HSE06 predicts that Mg3VO4 in P2/c (-2.4% biaxial strain in the (100) plane) has a calculated minimum direct band gap of 3.640 eV, a maximum local spin moment of 2.305 Bohr magnetons and an average in-plane stress (tensile positive) of -9.858 GPa. HSE06 gives LiRb2I3Br6 in #12 a calculated minimum direct band gap of 2.971 eV and a directionally averaged hole effective mass (harmonic mean) of 2.320 mₑ. HSE06+D3(BJ) gives LaBr2I in #166 a calculated minimum direct band gap of 3.326 eV and a directionally averaged hole effective mass (harmonic mean) of 1.087 mₑ. HSE06 gives the (010) surface of In2SnTeO8 in Cmmm (10.5 Å film) a calculated minimum direct band gap of 2.673 eV. r2SCAN+D3(BJ) gives AlMg2NaS4 in #121 (+2.4% (100) biaxial strain, out-of-plane dimension fixed) a calculated minimum direct band gap of 3.957 eV. HSE06 gives Na2PbHgCl6 in R3 (+0.75% uniaxial strain along [1-100]) a calculated minimum direct band gap of 3.763 eV. PBEsol+D3(BJ) gives silver aluminum telluride in #122 a calculated minimum direct band gap of 1.238 eV. In the lab, it shows a band gap of 2.3 eV. GW (G0W0 from r2SCAN) gives NbTaK2O6 in #8 (+1% uniaxial deformation along [001]) a calculated minimum direct band gap of 3.975 eV. r2SCAN gives Sn3HfO8 in #12 a calculated minimum direct band gap of 2.700 eV. DD-PBE0+SOC gives lithium hexafluorotantalate in #12 a calculated minimum direct band gap of 12.06 eV. HSE06 predicts that tetradymite (Bi2Te2S) (shear strain of +2.25% between the [1-100] and [0001] directions) has a calculated minimum direct band gap of 0.738 eV. In the lab, unstrained Bi2Te2S (R-3m) shows a band gap of 0.22 eV (polycrystal, from the Seebeck coefficient against temperature). HSE06 predicts that Mg4Se3Te in #8 (-1% uniaxial deformation along [010]) has a calculated minimum direct band gap of 2.859 eV. HSE12 predicts that Al3GaN2P2 in #156 (+0.75% (11-20) biaxial strain) has a calculated minimum direct band gap of 0.249 eV. HSE06 predicts that Rb2TeBr2Cl2I2 in #12 has a calculated minimum direct band gap of 2.867 eV and a directionally averaged hole effective mass (harmonic mean) of 1.263 mₑ. sX-LDA predicts that the (010) surface of CdZn4Te5 in Cm (6.5 Å film) has a calculated minimum direct band gap of 2.264 eV. PBE0@PBE predicts that TaCs3O8 in #121 has a calculated minimum direct band gap of 6.500 eV.